First-principles data

tetragonal Tl3CrO8 (space group I-42m) / r²SCAN+U / largest atomic moment 1.11 μB / magnetisation 0.00 T / lead of parallel spins over the best other order -1 meV per magnetic atom
tetragonal MnSr2TeO6 (space group I4/m) / r²SCAN+U / largest atomic moment 4.18 μB / magnetisation 0.00 T / lead of parallel spins over the best other order -33 meV per magnetic atom
monoclinic CrScF5 (space group C2/c) / r²SCAN+U+rVV10 / largest atomic moment 3.06 μB / magnetisation 0.00 T / lead of parallel spins over the best other order -20 meV per magnetic atom
CeMn2Ga2C (space group P4/mmm) / r²SCAN / largest atomic moment 2.93 μB / magnetisation 0.00 T / size of the spin polarisation at Fermi level 0.0 % / lead of parallel spins over the best other order -34 meV per magnetic atom
monoclinic FeRaO3 (space group C2/c) / r²SCAN+U / largest atomic moment 3.22 μB / magnetisation 0.00 T / lead of parallel spins over the best other order -84.9 meV per magnetic atom
monoclinic OsLi3O4 (space group P2/c) / r²SCAN / largest atomic moment 1.29 μB / magnetisation 0.48 T
Co10Ge3O16 (space group R-3m) / r²SCAN (remark: the magnetic order is undecided) / largest atomic moment 2.55 μB / magnetisation 0.48 T / lead of parallel spins over the best other order -50 meV per magnetic atom
monoclinic diamminenickel(II) chloride (space group C2/m) / HSE06+D3 / largest atomic moment 1.66 μB / magnetisation 0.00 T / lead of parallel spins over the best other order -3 meV per magnetic atom
orthorhombic chromium vanadate / r²SCAN+U / largest atomic moment 2.38 μB / magnetisation 0.00 T / lead of parallel spins over the best other order -8 meV per magnetic atom [experiment: ordered moment 2.1 μB (powder, for Cr, 4.2 K, low-resolution neutron diffraction)]
MgMn4Te5 (space group P63/mmc) / r²SCAN+rVV10 / largest atomic moment 4.41 μB / magnetisation 0.00 T / lead of parallel spins over the best other order -125 meV per magnetic atom
antiperovskite CuFe3N / r²SCAN / largest atomic moment 2.51 μB / magnetisation 1.72 T / size of the spin polarisation at Fermi level 74 % / lead of parallel spins over the best other order 21.4 meV per magnetic atom [experiment: CuFe3N (antiperovskite, Pm-3m): saturation magnetisation 0.504 T (300 K, 80 nm thick polycrystalline film; value depends on thickness)]
orthorhombic scandium chromite (space group Pnma) / r²SCAN+U / largest atomic moment 2.36 μB / magnetisation 0.00 T / lead of parallel spins over the best other order -14 meV per magnetic atom [experiment: ordered moment 2.7 μB (for Cr, 1.5 K, neutron powder diffraction)]
orthorhombic Ag2Cs4F13 (space group Cmmm) / r²SCAN / largest atomic moment 0.86 μB / magnetisation 0.09 T
tetragonal MoCs2Cl4 (space group P4/mmm) / HSE06 / largest atomic moment 2.57 μB / magnetisation 0.00 T / lead of parallel spins over the best other order -48 meV per magnetic atom
monoclinic Ni3SrO6 (space group P2/m) / r²SCAN / largest atomic moment 1.61 μB / magnetisation 0.00 T / lead of parallel spins over the best other order -7.4 meV per magnetic atom
cubic SnTi7H2 (space group Fm-3m) / r²SCAN / largest atomic moment 0.42 μB / magnetisation 0.00 T / size of the spin polarisation at Fermi level 0.0 % / lead of parallel spins over the best other order -1 meV per magnetic atom
orthorhombic tricobalt phosphide (space group Pnma) / r²SCAN / largest atomic moment 1.38 μB / magnetisation 0.95 T / size of the spin polarisation at Fermi level 31 % / lead of parallel spins over the best other order 29 meV per magnetic atom
MnCo4Al (space group Cmmm) / r²SCAN / largest atomic moment 3.34 μB / magnetisation 1.69 T / size of the spin polarisation at Fermi level 29 %
rhombohedral Cu2NiGd (space group R-3m) / PBE / largest atomic moment 6.97 μB / magnetisation 0.00 T / size of the spin polarisation at Fermi level 0.0 %
orthorhombic RuKO3 (space group Cmcm) / r²SCAN / largest atomic moment 1.23 μB / magnetisation 0.00 T / lead of parallel spins over the best other order -156 meV per magnetic atom
triclinic Fe3O10S2 (space group P-1) / r²SCAN+U / largest atomic moment 3.92 μB / magnetisation 0.27 T / lead of parallel spins over the best other order -107 meV per magnetic atom
trigonal AlMn5Te8 (space group P3m1) / r²SCAN+rVV10 / largest atomic moment 4.37 μB / magnetisation 0.00 T / lead of parallel spins over the best other order -141 meV per magnetic atom
hexagonal AcS3 (space group P6_3/m) / r²SCAN (remark: the magnetic order is undecided) / largest atomic moment 0.78 μB / magnetisation 0.09 T / lead of parallel spins over the best other order -5 meV per magnetic atom
triclinic Mn3NaO6 (space group P1) / PBE / largest atomic moment 3.58 μB / magnetisation 0.21 T / lead of parallel spins over the best other order -62 meV per magnetic atom
CsRh2Te2 (space group I4/mmm) / PBE / largest atomic moment 0.25 μB / magnetisation 0.05 T / size of the spin polarisation at Fermi level 10 % / lead of parallel spins over the best other order 0.0 meV per magnetic atom
Cr2TeO6 (space group P42/mnm) / r²SCAN+U / largest atomic moment 2.40 μB / magnetisation 0.00 T / lead of parallel spins over the best other order -25 meV per magnetic atom [experiment: ordered moment 2.45 μB (for Cr, 4.2 K)]
rhombohedral gadolinium aluminum borate (space group R32) / PBE / largest atomic moment 6.83 μB / magnetisation 0.44 T / lead of parallel spins over the best other order 0.0 meV per magnetic atom
A-site-ordered perovskite Mn4Cu3YO12 / r²SCAN / largest atomic moment 2.71 μB / magnetisation 0.62 T / size of the spin polarisation at Fermi level 100 % [experiment: saturation moment per atom 0.47 μB (distorted perovskite, NaMn7O12 type, 4.2 K, magnetisation isotherms)]
orthorhombic VMnNaO4 (space group Cmcm) / PBE / largest atomic moment 3.89 μB / magnetisation 0.00 T / lead of parallel spins over the best other order -28 meV per magnetic atom
delafossite cuprous ferrite (space group R-3m) / r²SCAN / largest atomic moment 3.86 μB / magnetisation 0.00 T / lead of parallel spins over the best other order -34 meV per magnetic atom [experiment: ordered moment 4.4 μB (for Fe, by neutron diffraction), saturation moment per atom 1.25 μB (delafossite, rhombohedral, powder, in a saturating field, 8 K, pulsed-field magnetization)]
LiNbO3-type manganese metastannate / r²SCAN+U / largest atomic moment 4.18 μB / magnetisation 0.00 T / lead of parallel spins over the best other order -17 meV per magnetic atom
orthorhombic FeCs2O2F (space group C222_1) / PBE / largest atomic moment 3.18 μB / magnetisation 0.00 T / lead of parallel spins over the best other order -593 meV per magnetic atom